When Ru4Zr3Si4 (space group Immm) is calculated with GGA-PBE, the shear modulus G is 86 GPa and the Young modulus is 224 GPa.
When CsCl-type CoTi is calculated with r²SCAN, the shear modulus G is 90 GPa and the Young modulus is 227 GPa. Experimentally, it has a shear modulus of 54 GPa and a Young's modulus of 143 GPa.
We ran r²SCAN on VNbO2 (space group R-3m) and found that its shear modulus G is 131 GPa and its Young modulus is 329 GPa.
When Al3Co5O12 (space group Pc) is calculated with r²SCAN+U, the shear modulus G is 168 GPa and the Young modulus is 417 GPa.
We ran r²SCAN on Al3BO6 (space group P-1) and found that its shear modulus G is 133.8 GPa and its Young modulus is 333 GPa.
When Gd2ZnSb4 (space group P-4m2) is calculated with r²SCAN, the shear modulus G is 32 GPa and the Young modulus is 82 GPa.
When L12 TiAl3 (space group Pm-3m) is calculated with r²SCAN, the shear modulus G is 79 GPa and the Young modulus is 193 GPa. When TiAl3 (tI8, I4/mmm) is measured, the shear modulus is 93 GPa (polycrystal, average of single-crystal constants). When TiAl3 (I4/mmm) is measured, the Young's modulus is 215 GPa.
When Sn2IF3 (space group Cmcm) is calculated with r²SCAN+rVV10, the shear modulus G is 13 GPa and the Young modulus is 33 GPa.
When ZnGdSi (space group P-6m2) is calculated with r²SCAN, the shear modulus G is 68.8 GPa and the Young modulus is 164 GPa.
We ran GGA-PBE on V5C4P (space group P-6m2) and found that its shear modulus G is 144 GPa and its Young modulus is 365 GPa.
When Ir2CeB2 (space group Fddd) is calculated with GGA-PBE, the shear modulus G is 54.2 GPa and the Young modulus is 149 GPa.
When Rh3Ge (space group Pm-3m) is calculated with r²SCAN, the shear modulus G is 65 GPa and the Young modulus is 179 GPa.
When Lu3Ni2 (space group C2/m) is calculated with r²SCAN, the shear modulus G is 30 GPa and the Young modulus is 78 GPa.
We ran r²SCAN+rVV10 on LaAgCdAs2 (space group P3m1) and found that its shear modulus G is 30 GPa and its Young modulus is 80 GPa.
We ran r²SCAN+rVV10 on CaB2O4(I) (ISPIN = 1) and found that its shear modulus G is 42.9 GPa and its Young modulus is 111 GPa.
We ran r²SCAN on Ir2Si (space group Fm-3m) and found that its shear modulus G is 68 GPa and its Young modulus is 189 GPa.